Computed values

rock-salt ClRb by DFT-LDA -> volume 32.2 Å³ per atom; vs experimental value: volume = 35.60 Å³/atom (diffraction)
Cu3Mg2P4Ta in P-42m by DFT-LDA -> volume 17.7 Å³ per atom
KSi2O3F3 in F-43m by r2SCAN meta-GGA -> volume 11.1 Å³ per atom
CdCr5S8 in I-4m2 by r2SCAN meta-GGA -> volume 18.8 Å³ per atom
KGe2N3 in Pbcn by r2SCAN meta-GGA -> volume 13.1 Å³ per atom
SSeTa in P3m1 by r²SCAN+rVV10 -> volume 20.7 Å³ per atom
Be2N4WZn in Pc by r2SCAN meta-GGA -> volume 9.9 Å³ per atom
ILa5Tl3 in P6_3/mcm by DFT (PBE) -> volume 33.5 Å³ per atom